Simulation summary

[HSE06] monoclinic CoCr2Se4 (space group C2/m, #12): calculated least direct gap = 1.40 eV
[PBEsol] trigonal CsC4Bi (space group P-3m1, #164): net moment = 0.0 μB/atom
[PBE] Na2AuBi (space group Cmcm): density = 6.80 g/cm³, energy above competing phases = -29 meV/atom, cohesive energy = 2.32 eV/atom
[PBEsol] trigonal Al6P5N (space group P31m, #157): static permittivity = 11
[an optimally tuned hybrid (PBE-based, with a spin-orbit correction)] cubic K2HfI6 (space group Fm-3m, #225): calculated excess of the least direct gap over the band gap, by the optimally tuned hybrid = 0.00 eV
[LAK] rock-salt SrS: volume = 28 Å³/atom; vs experiment: volume = 27.14 Å³/atom (diffraction)
[PBEsol] zinc-blende BP (space group F-43m), +0.75% biaxial strain in the (110) plane: volume = 12 Å³/atom; vs experiment: unstrained BP (F-43m): volume = 11.77 Å³/atom (diffraction)
[PBEsol with the coupling to phonons] tetragonal BaPdH2 (space group P4/mmm, #123): Sommerfeld coefficient γ = 2.72 mJ/(mol K²)
[SevenNet-0 (machine-learned potential)] tetragonal TiAgAl2 (space group I-4m2, #119): energy of formation = -0.2 eV/atom
[PBEsol] hexagonal MgZnO2 (space group P-6m2, #187), -2% biaxial strain in the (0001) plane: lattice constant a = 3.402 Å, lattice constant c = 4.365 Å, density = 4.618 g/cm³, mean distance to the nearest neighbour = 1.964 Å, shortest distance from Mg to its first shell of neighbours = 1.964 Å, longest distance from Mg to its first shell of neighbours = 2.182 Å
[r2SCAN] cubic Ru2ZrGe (space group Fm-3m, #225): density = 9.98 g/cm³, energy above competing phases = -21 meV/atom, cohesive energy = 6.20 eV/atom
[r2SCAN+rVV10] tetragonal Si2O3Br2 (space group I41, #80): calculated least direct gap = 5.07 eV
[PBE+D3(BJ)] rhombohedral GaAlO3 (space group R3m, #160), +0.5% biaxial strain in the (0001) plane: bulk modulus = 104 GPa
[r2SCAN+rVV10] monoclinic TiO(SeO3) (space group P21/c, #14): calculated band gap = 2.7 eV
[PBEsol] AlB2-type YB2 (space group P6/mmm): bulk modulus = 173 GPa
[r2SCAN+rVV10] monoclinic Pb2HgO2F2 (space group C2/m, #12): energy of formation = -1.6 eV/atom
[r2SCAN] tetragonal NaBaAs (space group P4/nmm, #129): electronic permittivity by r2SCAN = 8.11
[PBEsol] CuAu-ordered GaAlN2: lowest optical phonon at the zone centre (negative if imaginary) = 251.5 cm⁻¹, mean lattice thermal conductivity at 300 K = 132.2 W/(m K), lattice thermal conductivity across the c axis at 300 K = 144.9 W/(m K), lattice thermal conductivity along the c axis at 300 K = 106.9 W/(m K), mean lattice thermal conductivity at 300 K with a single isotope of each element = 140.9 W/(m K)
[r2SCAN, with polar phonons by Feynman's polaron] scheelite-type PbMoO4: mass of the holes' large polaron = 4.089 mₑ
[r2SCAN+rVV10] monoclinic Cs2GaIBr6 (space group C2/c, #15): net moment = 0.0 μB/atom
[r2SCAN] orthorhombic Tb3Os (space group Pnma, #62) (remark: 4f moments left out): net moment = 0.0 μB/atom
[PBEsol] HfNbN2 (space group P63/mmc): net moment = 0.0 μB/atom
[PET-OMAD-S (machine-learned potential)] zinc-blende AlP (space group F-43m, #216), at 3 GPa: volume = 20 Å³/atom
[PBE] cubic TaAu (space group Pm-3m, #221): density of states within about 0.4 eV of the Fermi level = 1.158 states/eV per atom
[PBEsol] CaF2-type PtAl2: lowest optical phonon at the zone centre (negative if imaginary) = 238.0 cm⁻¹, electron-phonon coupling constant λ = 0.404, electrons' mean free path at 300 K = 13.45 nm
[PBE] Ta (space group Im-3m), (110) surface, 18.8 Å film: calculated band gap = 0.0 eV; vs experiment: bulk Ta (Im-3m): band gap = 0 eV (a metal, no gap)
[PBE] LiTaN2 (space group R-3m): density = 8.49 g/cm³, cohesive energy = 6.11 eV/atom
[r2SCAN] orthorhombic Y3Mg2Cu3Tl (space group Amm2, #38): shear modulus = 30 GPa, Young's modulus = 79 GPa
[PBE] tetragonal YLuN2 (space group P4/mmm, #123), (1 1 0) slab, 7.1 Å film: surface ionization energy = 3.1 eV
[PBE] monoclinic RhRu2Sb3S3 (space group Pc, #7): density = 7.40 g/cm³, cohesive energy = 4.50 eV/atom
[HSE06] NaAsSe2 (space group Cc): calculated least direct gap = 1.95 eV; vs experiment: NaAsSe2 (gamma, monoclinic Pc): band gap = 1.87 eV (powder, 300 K, diffuse reflectance)
[PBEsol] NbWC (space group P4/nmm): elastic constant C33 = 548.2 GPa, elastic constant C44 = 133.9 GPa, Drude plasma energy (mean over directions) = 6.376 eV, Drude plasma energy (in the basal plane) = 6.339 eV, Drude plasma energy (along c) = 6.451 eV, resistivity times mean free path, ρλ (mean over directions) = 8.334 10⁻¹⁶ Ω m²